First-principles data

CrSi (space group P213) by revPBE → volume 12 Å^3/atom [experiment: volume = 12.33 Å³/atom (diffraction)]
Eu(NO3)(OH)2 (space group P21) by r2SCAN+rVV10 → volume 10 Å^3/atom
Ac2SeSH2 (space group No. 12) by HSE → volume 21 Å^3/atom
FePd2Pt2 (space group No. 139) by r²SCAN → volume 15 Å^3/atom
CrB-type scandium monosilicide, -1% uniaxial deformation along [010] by DFT-LDA → volume 17 Å^3/atom
dipotassium ditelluride (space group No. 55) by r²SCAN → volume 36 Å^3/atom [experiment: KTe (P63/mmc): volume = 42.70 Å³/atom (diffraction)]
AgIn2 (space group No. 123) by SevenNet-l3i5 (machine-learned potential) → volume 24 Å^3/atom [experiment: AgIn2 (I4/mcm): volume = 22.17 Å³/atom (diffraction)]
titanium dioxide (space group No. 227) by r²SCAN → volume 24 Å^3/atom [experiment: TiO2 (P42/mnm): volume = 10.40 Å³/atom (diffraction)]